Simulation summary

| Formula | Space group | Method | Result | experiment |
|---|---|---|---|---|
| Sc4Ir3Pt | P4/mmm | r2SCAN meta-GGA | shear elastic modulus 70.0 GPa; Young modulus 185 GPa; Poisson ratio (ν) 0.32; theoretical density 11.7 g/cm^3; bulk modulus of elasticity 172 GPa; universal anisotropy index A^U 0.29 | - |
| CaAu6Si2 | P4/mmm | r2SCAN meta-GGA | shear elastic modulus 22.2 GPa; Young modulus 62.6 GPa; Poisson ratio (ν) 0.41; theoretical density 12.8 g/cm^3; bulk modulus of elasticity 116 GPa; universal anisotropy index A^U 3.8 | - |
| Mg3Pd4In2 | P-3m1 | r2SCAN meta-GGA | shear elastic modulus 28.4 GPa; Young modulus 78.1 GPa; Poisson ratio (ν) 0.38; theoretical density 7.91 g/cm^3; bulk modulus of elasticity 105 GPa; universal anisotropy index A^U 11 | - |
| Ag5SF2 | Cm | r2SCAN meta-GGA | shear elastic modulus 14.2 GPa; Young modulus 40.0 GPa; Poisson ratio (ν) 0.41; theoretical density 7.71 g/cm^3; bulk modulus of elasticity 68.5 GPa; universal anisotropy index A^U 0.86 | - |
| La4Ru | I41/amd | r2SCAN meta-GGA | shear elastic modulus 15.7 GPa; Young modulus 40.3 GPa; Poisson ratio (ν) 0.29; theoretical density 6.30 g/cm^3; bulk modulus of elasticity 30.3 GPa; universal anisotropy index A^U 0.21 | - |
| Mg2Co3O8 | P-1 | r2SCAN+U | shear elastic modulus 67.2 GPa; Young modulus 178 GPa; Poisson ratio (ν) 0.32; theoretical density 4.66 g/cm^3; bulk modulus of elasticity 168 GPa; universal anisotropy index A^U 1.9 | - |
| CaMnSi2O6 | C2/c | r2SCAN+U | shear elastic modulus 58 GPa; Young modulus 147 GPa | - |
| C16H14O6Zn | P21 | r2SCAN+rVV10 | shear elastic modulus 9.8 GPa; Young modulus 25.2 GPa; Poisson ratio (ν) 0.29; theoretical density 1.84 g/cm^3; bulk modulus of elasticity 18.1 GPa; universal anisotropy index A^U 4.8 | - |
| Hf3Te4 | P63/m | r2SCAN+rVV10 | shear elastic modulus 33 GPa; Young modulus 83 GPa | - |
| CaGa2O4 | Pbcm | r2SCAN meta-GGA | shear elastic modulus 61.3 GPa; Young modulus 149 GPa; Poisson ratio (ν) 0.21; theoretical density 4.91 g/cm^3; bulk modulus of elasticity 69.4 GPa; universal anisotropy index A^U 1.4 | - |
| Mg5Pd4Au | P4/mmm | r2SCAN meta-GGA | shear elastic modulus 26.6 GPa; Young modulus 73.3 GPa; Poisson ratio (ν) 0.38; theoretical density 7.69 g/cm^3; bulk modulus of elasticity 101 GPa; universal anisotropy index A^U 8.7 | - |
| KMoO3 | Pm-3m | r2SCAN meta-GGA | shear elastic modulus 130 GPa; Young modulus 324 GPa | - |
| Zr2PTe2 | R-3m | r2SCAN+rVV10 | shear elastic modulus 30.1 GPa; Young modulus 73.8 GPa; Poisson ratio (ν) 0.23; theoretical density 6.19 g/cm^3; bulk modulus of elasticity 39.6 GPa; universal anisotropy index A^U 1.8 | - |
| YCoRu2Ga4 | R-3m | r2SCAN meta-GGA | shear elastic modulus 58.1 GPa; Young modulus 151 GPa; Poisson ratio (ν) 0.30; theoretical density 8.29 g/cm^3; bulk modulus of elasticity 117 GPa; universal anisotropy index A^U 2.0 | - |
| BaYGaTaN3 | P21/m | DFT (PBEsol) | shear elastic modulus 33 GPa; Young modulus 88 GPa | - |
| SrAu3Sn2 | C2/m | r2SCAN meta-GGA | shear elastic modulus 15.9 GPa; Young modulus 44.4 GPa; Poisson ratio (ν) 0.40; theoretical density 10.9 g/cm^3; bulk modulus of elasticity 70.2 GPa | - |
| SmPt2Si2 | P4/nmm | r2SCAN meta-GGA | shear elastic modulus 51.4 GPa; Young modulus 140 GPa | - |
| Ta4AlC3 MAX phase | - | r2SCAN meta-GGA | shear elastic modulus 161 GPa; Young modulus 396 GPa; Poisson ratio (ν) 0.23; theoretical density 12.8 g/cm^3; bulk modulus of elasticity 248 GPa; universal anisotropy index A^U 0.08 | shear modulus 132 GPa (β, 413 MAX phase), Young's modulus 324 GPa, Poisson's ratio 0.23 (β), density 13.2 g/cm³ (β (413 MAX phase), theoretical density from lattice parameters), bulk modulus 261 GPa (high-pressure X-ray diffraction) |
| Sc3Au2Al | P4/mmm | r2SCAN meta-GGA | shear elastic modulus 39.5 GPa; Young modulus 105 GPa; Poisson ratio (ν) 0.33; theoretical density 7.93 g/cm^3; bulk modulus of elasticity 101 GPa; universal anisotropy index A^U 1.1 | - |
| Ba2PdS3 | Immm | r2SCAN+rVV10 | shear elastic modulus 29.0 GPa; Young modulus 74.2 GPa; Poisson ratio (ν) 0.28; theoretical density 4.93 g/cm^3; bulk modulus of elasticity 54.2 GPa; universal anisotropy index A^U 0.85 | - |
| Mg8Ir4B | Fd-3m | r2SCAN meta-GGA | shear elastic modulus 37.7 GPa; Young modulus 100 GPa; Poisson ratio (ν) 0.33; theoretical density 7.20 g/cm^3; bulk modulus of elasticity 95.7 GPa; universal anisotropy index A^U 0.02 | - |
| Ca2Ag6Ga | R-3m | r2SCAN meta-GGA | shear elastic modulus 20.9 GPa; Young modulus 57.1 GPa; Poisson ratio (ν) 0.36; theoretical density 7.10 g/cm^3; bulk modulus of elasticity 69.9 GPa; universal anisotropy index A^U 0.34 | - |
| Fe3Ni4Ga | P4/mmm | r2SCAN meta-GGA | shear elastic modulus 81 GPa; Young modulus 213 GPa | - |
| V2Tc8Mn6Ru8AlSi7 | Fm-3m | r2SCAN meta-GGA | shear elastic modulus 145 GPa; Young modulus 366 GPa | - |
| Fe4GaSb3 | P63/mmc | r2SCAN meta-GGA | shear elastic modulus 49 GPa; Young modulus 124 GPa | - |
| Ti2CrIr2AuAl2 | P-4m2 | r2SCAN meta-GGA | shear elastic modulus 74.9 GPa; Young modulus 199 GPa; Poisson ratio (ν) 0.33; theoretical density 11.2 g/cm^3; bulk modulus of elasticity 190 GPa; universal anisotropy index A^U 1.4 | - |
| RbAg(NO3)F | P-6m2 | r2SCAN meta-GGA | shear elastic modulus 7 GPa; Young modulus 20 GPa | - |
| AlCrWO6 | P-31c | r2SCAN+U | shear elastic modulus 126 GPa; Young modulus 316 GPa; Poisson ratio (ν) 0.25; theoretical density 6.66 g/cm^3; bulk modulus of elasticity 207 GPa; universal anisotropy index A^U 0.16 | - |
| MoRhPdPt | P4mm | r2SCAN meta-GGA | shear elastic modulus 108 GPa; Young modulus 282 GPa; Poisson ratio (ν) 0.31; theoretical density 14 g/cm^3; bulk modulus of elasticity 242 GPa; universal anisotropy index A^U 0.47 | - |
| Ba2SnS4 | P21/c | r2SCAN+rVV10 | shear elastic modulus 14.0 GPa; Young modulus 37.4 GPa; Poisson ratio (ν) 0.34; theoretical density 4.31 g/cm^3; bulk modulus of elasticity 38.2 GPa; universal anisotropy index A^U 2.4 | density 4.24 g/cm³ (α, monoclinic, X-ray diffraction) |
| Pd2Au3 | C2/m | DFT (PBEsol) | shear elastic modulus 49 GPa; Young modulus 136 GPa | - |
| BaC4O4 | I4/mcm | r2SCAN meta-GGA | shear elastic modulus 20 GPa; Young modulus 52 GPa | - |